Computed values

With PBEsol+DMFT at 600 K with a fixed double counting, paramagnetic, we obtain for KNi₂Se₂ (I4/mmm) (double counting: fixed, kelvin: 600) a paramagnetic DMFT band gap of 0.0 eV, a mass enhancement m*/m from DFT+DMFT of 1.8, a γ_DMFT per f.u. of 26.3 mJ/(mol K²), a DMFT long-time local moment along one axis in the paramagnetic state, maximum over sites of 0.3 μB and a maximum root-mean-square z component of the instantaneous local moment in DMFT of 1.07 μB. Experiment gives KNi2Se2 (I4/mmm) a band gap of 0 eV (metallic, no gap) and a Sommerfeld coefficient of 44 mJ/(mol K²) (with a mass enhanced only at low temperatures, from 2 to 10 K, by heat capacity, on a powder).